The electron affinity of the dysprosium atom is 0.015 eV. Argon has no positive electron affinity: its atomic anion is unbound. The electron affinity of cesium is 0.47 eV. Chromium's electron affinity is 0.68 eV. The measured electron affinity of rubidium is 0.49 eV. The electron affinity of the barium atom is 0.14 eV.